[BEEF-vdW] orthorhombic La₂Cu₂O₅ (space group No. 55), under biaxial strain of -1.2% in the (001) plane: electronic density of states near the Fermi level (within about 0.4 eV) = 0.245 states/eV per atom
[r²SCAN] EuMo6S8 (space group P-1): formation energy from the elements = -1.06 eV/atom
[r²SCAN] monoclinic BiRuS (space group No. 14): Fröhlich binding energy for holes = 6 meV, electron polaron binding energy (Fröhlich model) = 6 meV
[r²SCAN] monoclinic Y₂Au₃Ga₂ (space group No. 12): Bader volume averaged over Y sites = 15.8 Å3, Bader volume averaged over Au sites = 24.3 Å3, Bader volume averaged over Ga sites = 17.8 Å3
[r2SCAN+rVV10] orthorhombic Y₃BiSe (space group No. 62): V/N = 27.4 Å^3/atom
[r²SCAN] orthorhombic Ba₂OF₂ (space group No. 72): first-order pressure coefficient of the electronic gap = 185 meV/GPa, calculated derivative of the band gap with respect to ln V = -5.53 eV, calculated dE_g^dir/d ln V = -5.47 eV, inverse volume compressibility = 29.9 GPa
[r²SCAN] orthorhombic BaSrAg₂Ga₆ (space group No. 38): V/N = 22.1 Å^3/atom
[r²SCAN] monoclinic Sm₂SiO₄Te (remark: 4f levels left out): convex hull distance ΔE_hull = 7 meV per atom, volumetric mass density = 6.45 g/cm^3, energy of formation including the spin-orbit interaction = -3.162 eV/atom; vs measured: Sm2SiO4Te (orthorhombic): density 7.096 g/cm³ (single crystal, 115 K, calculated from X-ray cell)
[r²SCAN] monoclinic Ca₅MnP₄ (space group No. 8), 300 K: third- to second-order force ratio F3/F2 in percent at classical thermal displacements = 18, 4ph percentage of the scattering rate of heat-carrying modes = 8, percentage contribution of tunneling to thermal conductivity = 21
[optB88-vdW] orthorhombic iodine chloride (space group No. 63) (remark: doubtful: it relaxed to a cell whose proportions differ from the given one's by over 8%): V/N = 34.9 Å^3/atom; vs measured: ICl (P21/c): volume 35.72 Å³/atom (diffraction)
[LDA] hexagonal Sc₄C₂SSe (space group No. 187) (remark: doubtful: it includes the strain energy of another functional's geometry): formation energy from the elements = -1.38 eV/atom
[r2SCAN+rVV10] RbNaCa2I6 (space group R3): convex hull distance ΔE_hull = 51 meV per atom, cohesive energy = 3.22 eV/atom, volumetric mass density = 3.78 g/cm^3, energy of formation including the spin-orbit interaction = -1.691 eV/atom
[r2SCAN+rVV10] monoclinic Tl₂TbTmS₄ (space group No. 10): closest Tm–S contact distance = 2.71 angstrom, closest Tb–S contact distance = 2.75 angstrom, closest Tl–S contact distance = 3.19 angstrom
[r2SCAN+U] monoclinic LiNpClF₄ (space group No. 12): magnetization = 0.29 T
[HSE] cubic In₃CrF₆ (space group No. 225): calculated bandgap = 2.49 eV
[HSE] monoclinic MgZn₃S₂Te₂ (space group No. 5), +0.8% uniaxial strain parallel to [100]: a = 13.08 angstrom, unit cell dimension b = 5.824 angstrom, c lattice constant = 5.863 angstrom, volumetric mass density = 4.476 g/cm^3, avg. NN distance rNN = 2.457 angstrom, minimum distance from Te to its nearest neighbors = 2.637 angstrom